First-principles data

Q: What does HSE give for a sheet of CdBr2 (-1% uniaxial strain in its plane, at right angles to a shortest lattice vector)?
A: The calculated E_g^dir is 4.277 eV.

Q: What does rev-vdW-DF2 give for WMo3S2Te6 (space group Imm2) (+1.5% biaxial strain in the (010) plane, other dimensions held)?
A: The calculated E_g^dir is 0.514 eV.

Task: estimate the DD-r2SCANH result for LiNbO3-type TaLiO3 (under biaxial strain of +1.5% in the (0001) plane).
Answer: calculated E_g^dir 5.893 eV
In experiments on unstrained TaLiO3 (R3c), the smallest direct gap is 4.9 eV (298 K).

Task: estimate the HSE result for CdLi2GeSe2Te2 (space group C2).
Answer: calculated E_g^dir 1.964 eV

Q: What does ωB97X give for TaLaBa2O6 (space group C2/m) (at a pressure of 5 GPa)?
A: The calculated E_g^dir is 10.41 eV.

Task: estimate the DD-PBE0 result for wurtzite AlSb (space group P6_3mc) (under biaxial strain of -2.25% in the (0001) plane).
Answer: calculated E_g^dir 1.738 eV
In the lab, unstrained AlSb (zincblende, F-43m) shows a smallest direct gap of 2.22 eV.

Q: What does HSE give for a Zr2HfSiC4(11-20) slab (space group P3m1) (film thickness 6.9 Å)?
A: The calculated E_g^dir is 1.189 eV.

Task: estimate the SCAN+rVV10 result for SrClI (space group P4/nmm) (on the lattice of SrBrI).
Answer: calculated E_g^dir 4.511 eV

Task: estimate the HSE result for Sr3GeO (space group Imma).
Answer: calculated E_g^dir 0.583 eV and harmonic mean of the directional hole effective masses 0.123 mₑ

Task: estimate the HSE result for an AlIn3N3P(11-20) slab (space group P3m1) (film thickness 5.3 Å).
Answer: calculated E_g^dir 1.530 eV

Q: What does rVV10 give for C4H4TlI3N2 (space group P-1)?
A: The calculated E_g^dir is 1.444 eV.

Q: What does rVV10 give for CCl3F3Si (space group C2/m)?
A: The calculated E_g^dir is 5.764 eV.

Task: estimate the optB88-vdW result for AlGa2In4As7 (space group C2) (remark: doubtful: the gap is so narrow that the bands may be crossed or inverted).
Answer: calculated E_g^dir 0.120 eV

Q: What does r2SCAN+D4 give for an AuFrSe(100) slab (space group Cmcm) (film thickness 10.9 Å)?
A: The calculated E_g^dir is 1.969 eV.

Q: What does r2SCAN+rVV10 give for ZrSe3 (space group P2_1/m) (under biaxial strain of +3% in the (001) plane)?
A: The calculated E_g^dir is 1.109 eV.

Task: estimate the B1WC result for In5AlAs6 (space group P31m) (in the AlIn5Sb6 lattice) (remark: doubtful: the run may have ended in a false, metastable or unconverged electronic or spin state).
Answer: calculated E_g^dir 0.353 eV

Q: What does MVS give for a sheet of MgSn3O4 (space group C2/m) (2 layers)?
A: The calculated E_g^dir is 1.722 eV.

Q: What does r2SCAN+D3(BJ) give for C10Br8N2 (space group P2_1/c)?
A: The calculated E_g^dir is 2.607 eV.

Task: estimate the GLLB-SC result for Mg2GeSiP4 (space group I-4).
Answer: calculated E_g^dir 2.531 eV

Q: What does GGA-PBEsol give for ZnLaMg2As3 (space group P6_3/mmc)?
A: The calculated E_g^dir is 0.806 eV.

Q: What does WC give for WO3 (space group P-42_1m) (+1.5% equibiaxial strain in (001), other strain components zero)?
A: The calculated E_g^dir is 1.209 eV.
Experimentally, unstrained WO3 (P21/c) has a smallest direct gap of 3.5 eV (direct optical gap, photoelectrochemical).

Q: What does r²SCAN give for wurtzite CdS (-0.75% [1-100] uniaxial strain)?
A: The calculated E_g^dir is 1.612 eV.
In experiments on unstrained CdS (greenockite, P63mc), the band gap is 2.4 eV.

Q: What does HISS give for the (100) surface of AgCd2GaSe4 (space group I-42m) (12.0 Å film)?
A: The calculated E_g^dir is 2.168 eV.
In experiments on bulk AgCd2GaSe4 (Pmn21), the band gap is 1.7 eV (293 K, optical absorption edge).

Q: What does HSE give for K2PtTe2 (space group Cmc21)?
A: The calculated E_g^dir is 2.244 eV.

Q: What does AM05 give for CuBS2 (space group I-42d) (uniaxially strained by +4.5% along [001], zero transverse strain)?
A: The calculated E_g^dir is 1.930 eV.
In the lab, unstrained CuBS2 (I-42d) shows a band gap of 3.61 eV (powder, UV-Vis diffuse reflectance).

Task: estimate the r2SCANh result for Zn8HgMgSe6Te4 (space group C2).
Answer: calculated E_g^dir 1.756 eV

Q: What does r2SCAN+rVV10 give for Sn4GeTe5 (space group R-3m) (remark: doubtful: the gap is so narrow that the bands may be crossed or inverted)?
A: The calculated E_g^dir is 0.114 eV.

Task: estimate the LDA result for Sr2Li3NaTe4 (space group Cm).
Answer: calculated E_g^dir 2.567 eV

Task: estimate the r2SCAN+D4 result for CdSr4O5 (space group I4/mmm).
Answer: calculated E_g^dir 2.493 eV

Q: What does LAK give for MgGeO3 (space group R3) (under biaxial strain of -3.6% in the (0001) plane)?
A: The calculated E_g^dir is 4.159 eV.
Experiment gives unstrained MgGeO3 (Pbca) an optical gap of 5.68 eV (polycrystal, 295 K, diffuse reflectance).

Q: What does B3PW91 give for C18H10Se4 (space group P-1) (in the C18H10Te4 lattice)?
A: The calculated E_g^dir is 1.308 eV.

Task: estimate the HSE06+D3(BJ) result for SeO3 (space group P-421c) (at 6 GPa).
Answer: calculated E_g^dir 4.282 eV